Calculated properties

At the r2SCAN meta-GGA level, sodium tellurite (space group P2_1/c) shows a maximum phonon frequency of 745 cm-1, a highest longitudinal-optic mode frequency at the Brillouin zone centre of 745 cm-1, a phonon band centre of 284 cm-1, a Debye temperature from the mean lattice vibrational frequency of 545 K, a largest gap in the phonon spectrum of 220 cm-1 and an E_ZPE of 52.8 meV/atom. At the r²SCAN+rVV10 level, niobium oxytrichloride (space group P-42_1m) shows a maximum phonon frequency of 941 cm-1, a highest longitudinal-optic mode frequency at the Brillouin zone centre of 869 cm-1, a phonon band centre of 240 cm-1, a Debye temperature from the mean lattice vibrational frequency of 461 K, a largest gap in the phonon spectrum of 200 cm-1 and an E_ZPE of 44.7 meV/atom. According to r2SCAN meta-GGA, lithium sulfide (space group Pnma) has a maximum phonon frequency of 499 cm-1, a highest longitudinal-optic mode frequency at the Brillouin zone centre of 499 cm-1, a phonon band centre of 281 cm-1, a Debye temperature from the mean lattice vibrational frequency of 539 K, a largest gap in the phonon spectrum of 7 cm-1 and an E_ZPE of 52.3 meV/atom. According to r2SCAN meta-GGA, Fe2Ta4N (space group Fd-3m) has a maximum phonon frequency of 585 cm-1, a phonon band centre of 226 cm-1, a Debye temperature from the mean lattice vibrational frequency of 434 K, a largest gap in the phonon spectrum of 260 cm-1, an E_ZPE of 42.1 meV/atom and a specific isochoric heat capacity cv at T = 298 K of 0.182 kJ/(kg K). At the r2SCAN meta-GGA level, double perovskite NbLa2LiO6 shows a maximum phonon frequency of 719 cm-1, a phonon band centre of 312 cm-1, a Debye temperature from the mean lattice vibrational frequency of 599 K, a largest gap in the phonon spectrum of 43 cm-1, an E_ZPE of 58.1 meV/atom and a specific isochoric heat capacity cv at T = 298 K of 0.425 kJ/(kg K). According to r2SCAN meta-GGA, Al7YN8 (space group Cm) has a maximum phonon frequency of 878 cm-1, a highest longitudinal-optic mode frequency at the Brillouin zone centre of 878 cm-1, a phonon band centre of 489 cm-1, a Debye temperature from the mean lattice vibrational frequency of 938 K, a largest gap in the phonon spectrum of 0 cm-1 and an E_ZPE of 91.0 meV/atom. According to r2SCAN meta-GGA, Pd2CaSi2 (space group I4/mmm) has a maximum phonon frequency of 374 cm-1, a phonon band centre of 196 cm-1, a Debye temperature from the mean lattice vibrational frequency of 376 K, a largest gap in the phonon spectrum of 59 cm-1, an E_ZPE of 36.5 meV/atom and a specific isochoric heat capacity cv at T = 298 K of 0.370 kJ/(kg K). According to r2SCAN meta-GGA, AgCa2O3 (space group C2/m) (remark: has imaginary modes; may be too low, without LO-TO splitting) has a maximum phonon frequency of 522 cm-1. At the r²SCAN+rVV10 level, In2MnCuTe4 (space group I-42m) shows a maximum phonon frequency of 193 cm-1, a phonon band centre of 107 cm-1, a Debye temperature from the mean lattice vibrational frequency of 204 K, a largest gap in the phonon spectrum of 11 cm-1, an E_ZPE of 19.8 meV/atom and a specific isochoric heat capacity cv at T = 298 K of 0.226 kJ/(kg K). At the r2SCAN meta-GGA level, Fe4GdB (space group P6/mmm) shows a maximum phonon frequency of 604 cm-1, a phonon band centre of 243 cm-1, a Debye temperature from the mean lattice vibrational frequency of 466 K, a largest gap in the phonon spectrum of 140 cm-1, an E_ZPE of 45.2 meV/atom and a specific isochoric heat capacity cv at T = 298 K of 0.335 kJ/(kg K). At the r2SCAN meta-GGA level, aphthitalite (tripotassium sodium disulfate) shows a maximum phonon frequency of 1245 cm-1, a highest longitudinal-optic mode frequency at the Brillouin zone centre of 1245 cm-1, a phonon band centre of 414 cm-1, a Debye temperature from the mean lattice vibrational frequency of 794 K, a largest gap in the phonon spectrum of 360 cm-1 and an E_ZPE of 76.9 meV/atom. According to r2SCAN meta-GGA, Ti5S8 (space group C2/m) has a maximum phonon frequency of 418 cm-1, a phonon band centre of 242 cm-1, a Debye temperature from the mean lattice vibrational frequency of 464 K, a largest gap in the phonon spectrum of 10 cm-1, an E_ZPE of 45.0 meV/atom and a specific isochoric heat capacity cv at T = 298 K of 0.578 kJ/(kg K). At the r2SCAN meta-GGA level, V2TiSe4 (space group C2/m) (remark: may be too low, without LO-TO splitting) shows a maximum phonon frequency of 269 cm-1. According to r²SCAN+rVV10, 2H-niobium diselenide has a maximum phonon frequency of 300 cm-1, a phonon band centre of 176 cm-1, a Debye temperature from the mean lattice vibrational frequency of 338 K, a largest gap in the phonon spectrum of 0 cm-1, an E_ZPE of 32.7 meV/atom and a specific isochoric heat capacity cv at T = 298 K of 0.279 kJ/(kg K). In experiments on it, the Debye temperature is 224 K (layered hexagonal, single crystal, calorimetric, specific heat). At the r2SCAN meta-GGA level, monoclinic ErLiO2 shows a maximum phonon frequency of 707 cm-1, a highest longitudinal-optic mode frequency at the Brillouin zone centre of 707 cm-1, a phonon band centre of 333 cm-1, a Debye temperature from the mean lattice vibrational frequency of 639 K, a largest gap in the phonon spectrum of 0 cm-1 and an E_ZPE of 62.0 meV/atom. At the r2SCAN meta-GGA level, Cu2SrO3 (space group Cmmm) shows a maximum phonon frequency of 665 cm-1, a phonon band centre of 287 cm-1, a Debye temperature from the mean lattice vibrational frequency of 551 K, a largest gap in the phonon spectrum of 24 cm-1, an E_ZPE of 53.4 meV/atom and a specific isochoric heat capacity cv at T = 298 K of 0.474 kJ/(kg K). In experiments on Cu2SrO3 (Cmmm), the Debye temperature is 400 K (calorimetric, approximate value, low-temperature specific heat).